We ran r2SCAN+rVV10 on the (010) surface of Sb2Te2S (Pnma) (ending in Sb2Te2S over Sb2Te2S, from the bulk band edges) and found that its surface ionization energy is 4.7 eV.
We ran r2SCAN on Ti2CoPd2Si4 (P-3m1) and found that its density of states within about 0.2 eV of the Fermi level is 0.578 states/eV per atom.
We ran HSE06 on SrV3O7 (Pnma, no. 62) and found that its calculated band gap is 3.8 eV.
When WAlO4 (Cmmm, no. 65) (+1.5% [010] uniaxial strain) is calculated with r2SCAN, the longest distance from Al to its first shell of neighbours is 1.930 Å and the mean transverse strain is -0.296 %.
We ran PBEsol on ScCa2TaO6 (P4/mmm) and found that its energy of formation is -3.1 eV/atom.
We ran r2SCAN+rVV10 on the (11-22) surface of CoC6N6H3 (P-31m) (no spin) (remark: perhaps lowered by a distortion) and found that its surface energy is 0.4 J/m2.
When SrAu (P21/m, no. 11) is calculated with r2SCAN, the interband ε2 (0.5 eV) is 48, the interband ε2 (0.75 eV) is 40, the interband ε2 (1 eV) is 35, the interband ε2 (1.25 eV) is 22, the interband ε2 (1.5 eV) is 12 and the interband ε2 (2 eV) is 6.8.
When CuPuF6 (P-1, no. 2) is calculated with r2SCAN, the sizes of spin moments (with spin-orbit coupling, Cu) is 0.78 μB, the sizes of spin moments (with spin-orbit coupling, Pu) is 3.29 μB and the net spin moment (with spin-orbit coupling) is 2.85 μB per formula unit.
We ran r2SCAN on Sc6Si2PSe3 (C2/m) and found that its colour CIELAB (L*) is 69, its colour CIELAB (a*) is 3, its colour CIELAB (b*) is 5 and its colour CIELAB (C*) is 6.
We ran r2SCAN on LaMg6Sn6 (Immm, no. 71) and found that its states at Fermi level with spin-orbit coupling is 0.34 per eV per atom.
We ran PBE+D3 on ThMn12-type TiBe12 and found that its lattice constant a is 7.182 Å and its lattice constant c is 4.070 Å. As measured, it has a = 7.35, c = 4.19 Å (powder diffraction).
When a Zr atom occupying a La lattice site in SrLaMgTaO6 (Pc, no. 7) is calculated with r2SCAN with HSE06 band edges, the emission width at 300 K (hole capture at charge 0) is 0.67 eV.
When La3Rh6Bi5 (Pmmn, no. 59) is calculated with r2SCAN, the electrons per atom (filled shells, Bi 6s) is 1.6, the band centre from the Fermi level (filled shells, Bi 6s) is -11.57 eV, the electrons per atom (filled shells, Bi 6p) is 3.2 and the band centre from the Fermi level (filled shells, Bi 6p) is -3.49 eV.
We ran r2SCAN on YSc4O (Cmcm, no. 63) and found that its states at the Fermi level per eV per atom of its element (Y 4d) is 0.74, its states at the Fermi level per eV per atom of its element (Sc 3d) is 1.00 and its states at the Fermi level per eV per atom of its element (O 2p) is 0.028.
When C16H14Cl2N2O2 (P-1, no. 2) is calculated with r2SCAN+rVV10, the mean electron mass is 5.10 m_e.
When Zr2InSb3 (P-4m2, no. 115) is calculated with r2SCAN, the states at the Fermi level is 0.35 per eV per atom.
We ran optB88-vdW on an In atom occupying a Ge lattice site (5-fold site) in Ba2MgAu4Ge3 (C222, no. 21) (1 in every 9 substituted) and found that its density of states within about 0.4 eV of the Fermi level is 0.450 states/eV per atom.
We ran HSE06 on NbVS4 (Pm, no. 6) and found that its calculated least direct gap is 1.04 eV.
We ran DD-r2SCANH on C22H18O2 (P-1) (at 1 GPa) and found that its calculated smallest direct gap is 4.334 eV.
When MnNiSi (Pnma) is calculated with r2SCAN, the net moment is 1.0 μB/atom. When it is measured, the saturation moment per atom is 0.773 μB (300 K, at 20 kOe).
When La3Pt4In2Ge2 (P-3m1, no. 164) is calculated with r2SCAN, the shear modulus is 28.4 GPa, the Young's modulus is 77.5 GPa, the Poisson ratio is 0.36, the density is 10.2 g/cm³, the hydrostatic bulk modulus is 89.6 GPa and the universal anisotropy index is 0.32.
When the (10-10) facet of PrVGe3 (P63/mmc, no. 194) (Ge termination above Pr) is calculated with r2SCAN, the work function is 4.2 eV.
When MgBe8P6 (P21/m, no. 11) is calculated with r2SCAN, the shear modulus is 67 GPa and the Young's modulus is 161 GPa.
When hole carriers in SrZrSiO5 (C2/c, no. 15) is calculated with r2SCAN + SOC, the highest power factor over relaxation time (300 K) is 30 ×10¹⁰ W/(m K² s), the highest power factor over relaxation time (600 K) is 39 ×10¹⁰ W/(m K² s) and the highest power factor over relaxation time (900 K) is 42 ×10¹⁰ W/(m K² s).